First-principles data

VOBr (Pmmn) by r2SCAN+rVV10 -> incompressibility 45 GPa
LaAgSb2 (P4/nmm) by PET-OMAD-S (machine-learned potential) -> incompressibility 66 GPa [measured: bulk modulus 67.5 GPa (tetragonal ZrCuSiAs-type, powder, 300 K, synchrotron XRD under pressure)]
CaCu5 (P6/mmm) by PET-OMAD-S (machine-learned potential) -> incompressibility 98 GPa
Tb2Mg (I4/mmm, No. 139) by GGA-PBE -> incompressibility 40 GPa